First-principles data

Crystal & Space group & Case & Theory & Remark & Result & experimental value \\
\hline
Ca17CuMo5ReO36 & P1 & (1-20) face & DFT (r2SCAN) & may be polar & surface energy 0.95 J/m² & - \\
Y5Ni2As & Fmmm & neutral As interstitial, 32-atom cell, from the pure elements & DFT-PBEsol & - & ΔE_f -1.60 eV & - \\
amorphous 71.8HfO2–14.7La2O3–13.5Al2O3 (mol%) & - & - & r2SCAN+rVV10 & a learned potential made the glass & optical dielectric constant 4.06; zero-frequency dielectric constant 18.9 & - \\
Hf2AlN & R3m & - & DFT-PBEsol & - & formation energy -1.19 eV/atom & - \\
Tl8HgS4 & R-3m & - & r2SCAN+rVV10 & - & occupation n_6s per Tl atom 1.8; E_F-referenced center of mass of the occupied Tl 6s partial DOS -5.47 eV; occupation n_6p per Tl atom 1.1; occupation n_5d per Hg atom 9.9; E_F-referenced center of mass of the occupied Hg 5d partial DOS -7.56 eV; occupation n_3p per S atom 4.6 & - \\
BaYF5 & C2/c & - & DFT (r2SCAN) & - & m_e* at 17° from [10−1] 1.6 mₑ; conduction-band effective mass along the [101] axis 3.5 mₑ; m_e*[010] 10 mₑ & - \\
Ta2Co & I4/mcm & - & DFT (r2SCAN) & - & density 15.19 g cm⁻³; energy above the convex hull of competing phases -52 meV per atom; DOS at E_F 0.80 per eV per atom & - \\
PtSb2 (platinum diantimonide) & Fm-3m & - & rev-vdW-DF2 & - & volume per atom 24.8 Å³ per atom & PtSb2 (Pa-3): volume 22.28 Å³/atom (diffraction) \\
Fe(110) (Im-3m)/CuAlTe2(110) (I-42d), lattice match 2 & - & - & r2SCAN+rVV10 & - & shortest film–substrate distance 2.48 angstrom; dipole-induced potential shift at the interface 0.627 eV & - \\
AgCo5Se8 & Cm & - & DFT (r2SCAN) & - & formation energy -0.26 eV/atom & - \\
Zn3GaAlSe6 & R3 & Al vacancy & r2SCAN with HSE06 band edges & - & unpaired electron count at charge -2 1; unpaired electron count at charge -3 0.00 & - \\
AuTaBr6 & R-3 & at 8 GPa & DFT (r2SCAN) & doubtful & orientationally averaged effective hole mass (harmonic average) 0.486 mₑ & - \\
KPbCoCl5 & C2/c & - & r2SCAN+U+rVV10 & - & magnetic moment 0.00 Bohr magnetons per atom & - \\
Rb2LiYbF6 & Fm-3m & - & hybrid DFT (HSE06) & - & calculated lowest direct bandgap 6.68 eV & - \\
Cs2NaMnF6 & I4/mmm & - & r2SCAN+U & - & separation of the two highest valence bands in the VBM spin channel 1.42 eV; splitting between the highest spin-up and highest spin-down valence states 1.74 eV & - \\
F-43m BN(110) on P63/mmc LiO(10-12) & - & - & r2SCAN+rVV10 with HSE06 band edges & - & E_v(BN) - E_v(LiO) -0.39 eV; E_c(BN) - E_c(LiO) 1.05 eV & - \\
Ni2PdPt2 & C2/m & - & r2SCAN+SOC & - & MAE density 4.21 MJ/m³; magnetic anisotropy ΔE 0.89 meV per magnetic atom; anisotropy field B_a 22 T; magnetic hardness parameter 4.70; upper limit of the energy product 48 kJ/m³; μ₀M_spin 0.49 T & - \\
Co4GaGe3 & R3 & - & r2SCAN+SOC & - & μ₀M_spin 0.36 T & - \\
TiRh2Ir & P4/mmm & - & DFT (r2SCAN) & metallic, and in good metals electrons carry most of the heat & bulk modulus divided by modulus of rigidity 1.75; longitudinal speed of sound 6.06 km/s; sound velocity v_T (shear mode) 3.45 km/s; Debye sound velocity v_D 3.83 km/s; θ_D 473 K; κ_L,min 1.2 W/m-K & - \\
C11H9N3O2S & P2_1 & - & r2SCAN+rVV10 shifted to the HSE06 gap & - & static refractive index n(0) 1.97; clamped-ion dielectric permittivity ε(∞) 3.87; refractive index at a wavelength of 589 nm 1.87; birefringence Δn at long wavelengths 0.623; refractive-index anisotropy at 589 nm 1.020; photon energy hν at the 1 per micron onset of direct absorption 1.89 eV & - \\
SrLa7Cu3ZnO16 & P1 & - & DFT (r2SCAN) & - & bulk modulus divided by modulus of rigidity 2.00; longitudinal speed of sound 5.67 km/s; sound velocity v_T (shear mode) 3.11 km/s; Debye sound velocity v_D 3.47 km/s; θ_D 433 K; κ_L,min 1.2 W/m-K & - \\
KPbTa2O6 & Fm-3m & +2% uniaxial strain along [110] & hybrid DFT (HSE06) & - & DOS within ~0.2 eV of E_F 0.181 states/eV per atom & - \\
BaSrAu2Ga2 & P-3m1 & - & DFT (r2SCAN) & - & bulk elastic modulus 50 GPa & - \\
α-cristobalite germania & - & +1% biaxial strain in the (110) plane & DFT (r2SCAN) & - & lowest zone-center optical phonon frequency (negative if imaginary) 70.34 cm^-1; ε_∞ (isotropic average) 2.755; orientationally averaged refractive index in the long-wavelength limit 1.660 & unstrained GeO2 (P42/mnm): electronic permittivity 4.4 (along c); unstrained GeO2 (amorphous): refractive index 1.607 (at 589 nm) \\
RuP4 (ruthenium tetraphosphide) & P4_12_12 & - & DFT (r2SCAN) & - & bulk elastic modulus 157 GPa & - \\
t-zirconium dioxide & - & (001) face, top layer O, then Zr, from the bulk band edges & hybrid DFT (HSE06) & - & conduction band minimum below the vacuum level 3.21 eV & ZrO2 (phase not stated): surface electron affinity 2.07 eV \\
MgGeAsP & I2_12_12_1 & - & DFT (LDA) & doubtful & electron band mass 0.25 mₑ & - \\
2H-silver aluminum oxide & - & V_Ag & r2SCAN with HSE06 band edges & - & E(1−/0) - E_VBM 0.14 eV; E_CBM - E(1−/0) 2.70 eV & - \\
Zr2O2SeS & P4/nmm & - & r2SCAN+rVV10 & - & density 6.09 g cm⁻³; cohesive energy E_c 6.65 eV/atom & - \\
SrCoO3 (strontium cobaltite) & Pna2_1 & - & r2SCAN+U & - & density 5.31 g cm⁻³ & SrCoO3 (perovskite, Pm-3m): density 5.605 g/cm³ (from unit-cell volume) \\
ZrSn2S4Se2 & C2/m & two-dimensional crystal, 2 layers & rVV10 & - & cleavage energy 0.37 J/m² & - \\
orthorhombic tin(II) sulfide & Pnma & V_S, in the growth that favours it most & r2SCAN+rVV10 with HSE06 band edges & further charges may be stable & midgap formation energy 1.49 eV & - \\